First-principles data

Within DFT (r2SCAN), tetragonal Y2AgGe2 [#127] is found to have a wavelength at the reflectance minimum of 690 nm and a R at the reflectance dip of 39 %. Within DFT (r2SCAN), Ba2LaIr3O12 [R-3m] is found to have an atomic volume of 13.9 A^3/atom. RuAl(110) on MoB(112) (α-MoB structure) was studied in r²SCAN+rVV10, where its separation work equals 4.75 J/m^2, its work of adhesion W_ad (at most 2γ_metal) equals 4.75 J/m^2, its contact angle (CA) equals 41 degrees and its interfacial distance equals 1.70 angstrom. tetragonal BaAg2Ge2 [#139] was studied in DFT (r2SCAN) (remark: metallic, and in good metals electrons carry most of the heat), where its Wiedemann–Franz estimate of κ_e at T = 300 K equals 43 W/(m·K), its Pugh ratio (K/G) equals 1.83, its P-wave velocity V_P equals 3.92 km s⁻¹, its S-wave velocity V_S equals 2.20 km s⁻¹, its average sound speed v_avg equals 2.45 km s⁻¹, its θ_D equals 256 K and its κ_min equals 0.57 W/(m·K). Within DFT (r2SCAN), monoclinic Ba2Pt2In [#15] is found to have an electronic density of states at the Fermi level N(E_F) of 0.30 per eV per atom. Within DFT (r2SCAN), tetragonal YIr3P [#107] is found to have a heat of formation of -0.88 eV per atom. an AgCoO2(10-10)/tetragonal GeO2(110) stack was studied in r²SCAN+rVV10 with HSE06 band edges, where its valence band offset E_v(film) − E_v(substrate) equals 2.31 eV and its conduction band offset E_c(film) − E_c(substrate) equals 1.35 eV. Within r²SCAN+rVV10, monoclinic C5H7NO [#14] is found to have a m_e* along b of 1.5 m0, an electron effective mass m* along a direction tilted 10° from the reciprocal axis a* of 1.6 m0 and an effective mass m_n* for electrons 10° away from the c axis of 16 m0. an Al0.9Si0.1O1.33N0.15 gate dielectric on 4H-SiC was studied in r²SCAN with hybrid band edges (remark: a learned potential made the glass), where its hole barrier height equals 2.415 eV. trigonal SnPt2S2Se4 [#156] was studied in rev-vdW-DF2, where its heat of formation equals -0.40 eV per atom. Within rVV10, monoclinic K2Pb2S3 [#12] is found to have an electron band mass of 0.66 m0. Within DFT (r2SCAN), monoclinic SrIrO3 [#15] is found to have a real dielectric function ε_1(633 nm) of 3.2 and an Im(ε) at 633 nm of 0.23. Within DFT (r2SCAN), amorphous Cu68N32 (remark: a learned potential made the glass) is found to have a dens. of 5.95 g/cm^3. Within DFT-PBEsol, monoclinic ordered GeTe0.5S1.5 [#5] (+1% uniaxial deformation along [010]) (remark: doubtful) is found to have a hole effective mass (harmonic mean over directions) of 1.118 m0. Within hybrid DFT (HSE06), a lanthanum–lanthanum defect pair (La_Zr–La_Hf) in ordered Hf0.5Zr0.5O2 [#7] (atomically ordered alloy) (remark: the host may rearrange around La_Hf–La_Zr(+2); the host may rearrange around La_Hf(+1); the host may rearrange around La_Zr(+1)) is found to have a complex binding energy (La_Hf^1+ + La_Zr^1+ -> (La_Hf–La_Zr)^2+, isolated defects minus complex) of 0.83 eV. Hf5Co4Pt [P4/mmm] was studied in DFT (r2SCAN), where its Hf 5d PDOS at E_F (states/eV/Hf atom) equals 0.66, its Co 3d PDOS at E_F (states/eV/Co atom) equals 0.21 and its Pt 5d PDOS at E_F (states/eV/Pt atom) equals 0.37. Within HSE06 + SOC, n-type carriers in orthorhombic Cu2CdSiSe4 [#31] is found to have an absolute Seebeck coefficient S(T = 300 K) at doping level N = 1e+18 cm⁻³ of -247 μV K⁻¹, an absolute Seebeck coefficient S(T = 300 K) at doping level N = 1e+19 cm⁻³ of -90 μV K⁻¹ and an absolute Seebeck coefficient S(T = 300 K) at doping level N = 1e+20 cm⁻³ of -25 μV K⁻¹. tetragonal Rb2NiF5 [#123] (nonmagnetic calculation) was studied in WC, where its electronic density of states near the Fermi level (within about 0.4 eV) equals 0.268 states/eV per atom. trigonal CuCrTiO4 [#157] was studied in r²SCAN+U, where its atomic volume equals 10.7 A^3/atom. Within PBEsol+DMFT, V substituting for Hf (next to 5 Hf, 4 Rh and 4 Zr) in Hf3ZrRh2 [P4mm] (1 in 12) is found to have a largest lasting magnetic moment of any d shell in the paramagnetic regime of 0.422 Bohr magnetons and a largest instantaneous d-shell magnetic moment of 2.044 Bohr magnetons. Within DFT-PBEsol, monoclinic ordered Ba0.5Sr0.5O4 [#10] (m/n superlattice, m = 1, n = 1) is found to have a heat of formation of -1.04 eV per atom. Within vdW-DF3-opt2, cubic FeCr2O4 [#227] is found to have an elastic constant C33 of 250 GPa, an elastic constant C44 of 70.4 GPa and an elastic constant C66 of 70.4 GPa. Experiment gives it a C44 of 116.7 GPa (chromite, single crystal, 298 K). orthorhombic Li3PS4 [#31] was studied in DFT (r2SCAN), where its frequency of the strongest IR mode equals 533 cm-1, its integrated intensity of the strongest infrared absorption band equals 456 km/mol, its IR intensity summed over all modes equals 3137 km/mol and its highest LO frequency of the IR-active modes equals 590 cm-1. α-MgSO4 was studied in DFT (r2SCAN), where its atomic volume equals 10.9 A^3/atom. Experiment gives MgSO4 (Cmcm) a volume of 10.96 Å³/atom (4 K, diffraction). Co2TiSi [Fm-3m] (double counting: fixed, bands: pbesol, kelvin: 600) was studied in PBEsol+DMFT at 600 K with a fixed double counting, where its share of the density of states projected onto magnetic ions at the poorer gap edge in dynamical mean-field theory (0 if there is no gap or a wide band sets it) equals 0.00 %. MgMn2(PO4)2 [P-1] was studied in r²SCAN+U, where its Mg phonon band center equals 298 cm-1, its Mn phonon band center equals 188 cm-1, its P phonon band center equals 641 cm-1 and its O phonon band center equals 512 cm-1. orthorhombic Hf2ZrCu4Ge4 [#71] was studied in hybrid DFT (HSE06), where its calculated energy band gap equals 0.00 eV. Sodium substituting for strontium in orthorhombic Sr2Si [#62] (4c position, (x, y, z) = (0.15, 0.25, 0.58), growth chemical potentials minimizing the defect's E_form) was studied in r²SCAN with HSE06 band edges, where its defect formation energy at mid-gap equals 0.59 eV. tetragonal La2Ni4AuGe3 [#115] was studied in DFT (r2SCAN), where its ρλ along the worst axis equals 26.4 ×10⁻¹⁶ Ω m². Within r²SCAN+rVV10, an orthorhombic Ba2In2Se5(0 2 1) slab [#61] (remark: perhaps lowered by a distortion) is found to have a surface energy per unit area of 0.61 J/m^2. Within DFT (r2SCAN), tetragonal V5Ni4Pt [#123] is found to have a magnetic moment per atom of 0.00 Bohr magnetons per atom. monoclinic Cr2P3 [#12] was studied in DFT (r2SCAN), where its elastic shear modulus equals 84.1 GPa, its elastic modulus equals 195 GPa, its Poisson's ratio (μ) equals 0.16, its mass per unit volume equals 4.49 g/cm^3, its K equals 95.5 GPa and its universal elastic anisotropy index equals 0.73.